DFT-r2SCAN run on Pd6BAs2 (P21/c) finished: quadrupole coupling size (As) = 23.2 MHz, highest NQR line (As) = 12.5 MHz
DFT-HSE06 run on KNdSiSe4 (P21) (remark: 4f levels left out) finished: calculated least direct gap = 3.05 eV
DFT-r2SCAN run on Ni2In-type MnCoSi (P63/mmc) finished: calculated band gap = 0.00 eV
HSE06 + spin-orbit coupling run on chalcopyrite InLiTe2, p-type transport finished: Seebeck coefficient at 900 K (doping 1e+18 per cm³) = 648 μV/K, Seebeck coefficient at 900 K (doping 1e+19 per cm³) = 450 μV/K, Seebeck coefficient at 900 K (doping 1e+20 per cm³) = 259 μV/K, Seebeck coefficient at 900 K (doping 1e+21 per cm³) = 103 μV/K
G0W0+BSE run on LaAgSeSO8 (P3m1) (remark: doubtful) finished: binding energy of the lowest direct exciton = 1.268 eV, energy of the lowest bright exciton = 4.699 eV, refractive index at 589 nm with excitons = 1.687
DFT-r2SCAN run on orthorhombic GaPtYb (#62) finished: interband ε2 (3 eV) = 8.9, interband ε2 (5 eV) = 6.0
r²SCAN+rVV10 run on trigonal Mo3NbS2Se6 (#156) finished: density of states within about 0.4 eV of the Fermi level = 0.207 states/eV per atom
DFT-r2SCAN run on orthorhombic La4Si7 (#20) finished: electrons per atom (filled shells, La 5d) = 2.2, band centre from the Fermi level (filled shells, La 5d) = -2.54 eV, electrons per atom (filled shells, La 4f) = 0.2, band centre from the Fermi level (filled shells, La 4f) = -1.79 eV, electrons per atom (filled shells, Si 3p) = 2.8, band centre from the Fermi level (filled shells, Si 3p) = -3.33 eV
r²SCAN+rVV10 with HSE06 band edges run on tetragonal INTh (#129), N self-interstitial (N_{i}), optimal growth conditions for forming the defect finished: formation energy with Fermi level at valence band top (charge -3) = 12.08 eV
DFT-r2SCAN run on tetragonal As3CoIr4La2 (#115) finished: field gradient Vzz (La) = -2.06 ×10²¹ V/m², quadrupole coupling size (La) = 10.2 MHz, highest NQR line (La) = 2.11 MHz, field gradient Vzz (Co) = -4.74 ×10²¹ V/m², field gradient's asymmetry (Co) = 0.00
r²SCAN+rVV10 run on monoclinic C4H10Cl4MoO2 (#9) finished: other spins edge below the valence band top = 1.85 eV, other spins edge above the conduction band bottom = 0.87 eV
r²SCAN shifted to the HSE06 gap run on InTa7O19 (P-6c2) finished: onset of direct absorption at 1 per μm = 4.23 eV, calculated onset above band gap = 0.58 eV, onset of direct absorption at 10 per μm = 4.94 eV, direct absorption at 589 nm = 0.00 per μm, efficiency of an ideal solar cell 0.5 μm thick by direct absorption = 0.2 %
r²SCAN+rVV10 run on Ca4SbAsI2 (P2/m) finished: electron density of states mass = 0.76 m_e, effective density of conduction states at 300 K = 1.6e+19 per cm³, distance to the next conduction band = 0.04 eV, hole mass = 0.83 m_e, hole density of states mass = 1.3 m_e, effective density of valence states at 300 K = 3.9e+19 per cm³
DFT-r2SCAN run on Y4C5 (Pbam), neutral Y vacancy, site 4g at 0.11 0.2 0, Y-rich finished: formation energy = 3.97 eV
SCAN run on tetragonal NbRuTa2 (#123), -0.75% equibiaxial strain in (100) finished: density of states within about 0.2 eV of the Fermi level = 0.473 states/eV per atom, mean Fermi velocity = 5.933 10⁵ m/s, energy relative to the unstrained cell = 2.171 meV/atom, mean in-plane stress, positive in tension = -2.608 GPa
DFT-HSE06 run on monoclinic FO3SeTb (#11) (remark: 4f levels left out) finished: calculated band gap = 5.61 eV
DFT-r2SCAN run on tetragonal AgGa2Mg (#123) finished: absorption of a small sphere in water (400 to 700 nm) = 7.4 μm²/μm³, absorption of a small sphere in water (700 to 1350 nm) = 2.7 μm²/μm³
DFT-r2SCAN run on tetragonal CuScY (#129) finished: density of states within about 0.2 eV of the Fermi level = 1.183 states/eV per atom
DFT-HSE06 run on monoclinic Ba3O24P6V4 (#4) finished: sizes of the largest moments within atomic spheres (V) = 1.55 μB
MS-PBEl run on hexagonal HfSi (#194) finished: volume = 23.8 Å³/atom; vs measured: HfSi (Pnma): volume 16.97 Å³/atom (diffraction)
DFT-r2SCAN run on monoclinic AlGa3Y3 (#12) finished: magnetisation = 0.094 T, spin polarisation at Fermi level = 24 %
r²SCAN+rVV10 run on SnS(100)/BaSnO3(110) interface finished: work of separation = 0.718 J/m², shortest distance across = 2.01 Å, interface dipole = -0.608 eV
r²SCAN+rVV10 run on orthorhombic ordered Mg0.25Cd0.75Te (#38) finished: electron density of states mass = 0.12 m_e, effective density of conduction states at 300 K = 1.1e+18 per cm³, distance to the next conduction band = 0.70 eV, hole mass = 0.67 m_e, hole density of states mass = 1.5 m_e, effective density of valence states at 300 K = 4.4e+19 per cm³
r²SCAN shifted to the HSE06 gap run on monoclinic AcBrO4Tc (#12) finished: calculated onset above band gap = 0.05 eV, onset of direct absorption at 10 per μm = 3.79 eV, direct absorption at 589 nm = 0.19 per μm, efficiency of an ideal solar cell 0.5 μm thick by direct absorption = 10.4 %
DFT-PBEsol run on monoclinic CoCrMn2Ta2 (#12) finished: longitudinal speed of sound in a polycrystal = 5.747 km/s, transverse speed of sound in a polycrystal = 2.937 km/s, elastic Debye temperature = 419.6 K
DFT-r2SCAN run on YRu2IrB (P4/mmm) finished: states at the Fermi level per eV per atom of its element (Y 4d) = 0.26, states at the Fermi level per eV per atom of its element (Ru 4d) = 0.77, states at the Fermi level per eV per atom of its element (Ir 5d) = 0.43, states at the Fermi level per eV per atom of its element (B 2p) = 0.14
r²SCAN+rVV10 run on KMgBr3 (Cmcm) finished: shear modulus = 16 GPa, Young's modulus = 40 GPa
r²SCAN+rVV10 run on rhombohedral CaTe2Y (#166) finished: interband ε2 (3 eV) = 3.0, interband ε2 (5 eV) = 8.8
r²SCAN+rVV10 with HSE06 band edges run on monoclinic BiPSr2Zn (#11), P-on-Bi antisite defect (PBi), optimal growth conditions for forming the defect finished: formation energy with Fermi level at valence band top (charge 0) = 0.49 eV
r²SCAN + spin-orbit coupling run on L12 Al3Ho, p-type transport (remark: The undoped crystal's own electrons and holes change the coefficient by 10 μV/K or more up to 10²¹ per cm³ at 300 K, up to 10²¹ at 600 K and up to 10²¹ at 900 K, and the second set's often at heavier doping and lower temperature too. Those values, of which some even have their sign reversed, hang on the overlap, and on giving electrons and holes the same relaxation time. r2SCAN can close a real gap. In the DFT code and without spin-orbit coupling, HSE06 gives these bands no gap) finished: Seebeck coefficient at 900 K (doping 1e+18 per cm³) = -1 μV/K, Seebeck coefficient at 900 K (doping 1e+19 per cm³) = -1 μV/K, Seebeck coefficient at 900 K (doping 1e+20 per cm³) = -1 μV/K, Seebeck coefficient at 900 K (doping 1e+21 per cm³) = -2 μV/K
DFT-r2SCAN run on C40 TaSi2 (P6422) finished: highest mode slope = 3.0 cm-1/GPa, highest mode Gruneisen parameter = 1.40, least Gruneisen parameter of modes from 50 cm-1 = 1.0, bulk modulus = 195 GPa; vs measured: bulk modulus 192.5 GPa (295 K, resonant ultrasound spectroscopy)
r²SCAN+rVV10 run on C15H9NO4 (P-1) finished: energy above hull = 369 meV/atom, cohesive energy = 5.37 eV/atom, density = 1.59 g/cm³